We ran r²SCAN on Ga2 Pt3 Y1 in No. 194 and found that its elastic constant (C11) is 263 GPa, its elastic constant (C12) is 145 GPa, its elastic constant (C13) is 102 GPa, its elastic constant (C33) is 192 GPa and its elastic constant (C44) is 59.9 GPa. When Au8 Cu1 In2(001) in No. 71 (d_slab = 17.7 Å) is calculated with HSE (remark: doubtful: it includes the strain energy of another functional's geometry), the surface energy is 0.8 J/m². We ran r2SCAN+rVV10 on Cu1 Rh1 in No. 141 (remark: doubtful: it includes the strain energy of another functional's geometry) and found that its formation energy is 0.1 eV per atom. When Cs2 Hg1 Pb1 in No. 63 is calculated with r²SCAN, the mean Bader charge (Cs) is 0.67 e, the mean Bader charge (Hg) is -0.53 e and the mean Bader charge (Pb) is -0.80 e. We ran r²SCAN on Ge4 Zr3 in No. 63 (biaxial ε∥ = +1%, (100) plane) and found that its density of states within about 0.4 eV of the Fermi level is 0.397 states/eV per atom, its energy relative to the unstrained cell is 2.290 meV/atom and its mean in-plane stress, positive in tension is 1.992 GPa. We ran r2SCAN+rVV10 on C2H8N6O2 in Pna21 and found that its electrons per atom (filled shells, N 2p) is 3.7 and its band centre from the valence band top (filled shells, N 2p) is -4.76 eV. We ran r²SCAN on La2IrZn16 in R3m and found that its calculated band gap is 0.0 eV. When Ir6 Sc5 Ta1 in No. 71 is calculated with r²SCAN, the mean Bader basin volume (Sc) is 9.5 Å³, the mean Bader basin volume (Ta) is 12.4 Å³ and the mean Bader basin volume (Ir) is 23.2 Å³. We ran r²SCAN on Au4 Si1 in No. 121 and found that its elastic constant (C11) is 133 GPa, its elastic constant (C12) is 97.4 GPa, its elastic constant (C13) is 122 GPa, its elastic constant (C33) is 234 GPa, its elastic constant (C44) is 45.5 GPa and its elastic constant (C66) is 11.9 GPa. When chalcopyrite BeSiAs2 is calculated with r2SCAN+rVV10, the lattice thermal conductivity along a at 300 K by the Boltzmann equation in r2SCAN is 126.28 W/(m K), the lattice thermal conductivity along b at 300 K by the Boltzmann equation in r2SCAN is 126.28 W/(m K), the lattice thermal conductivity along c at 300 K by the Boltzmann equation in r2SCAN is 128.71 W/(m K), the free path beyond which half of the heat is carried at 300 K by the Boltzmann equation in r2SCAN is 395.6 nm, the mean lattice thermal conductivity with one isotope of each element at 300 K by the Boltzmann equation in r2SCAN is 128.27 W/(m K) and the share of the heat-carrying phonons' scattering that is by four-phonon collisions at 300 K by the Boltzmann equation in r2SCAN is 14.1 %. We ran r2SCAN+rVV10 on D019 WCo3 in No. 194 (biaxial ε∥ = -3%, (10-10) plane) and found that its magnetic moment is 0.3 μB per atom. We ran r²SCAN on O1 Ta1 in No. 129 and found that its volume is 11 Å³ per atom. When O1 Ta1 (Fm-3m) is measured, the volume is 10.81 Å³/atom (diffraction).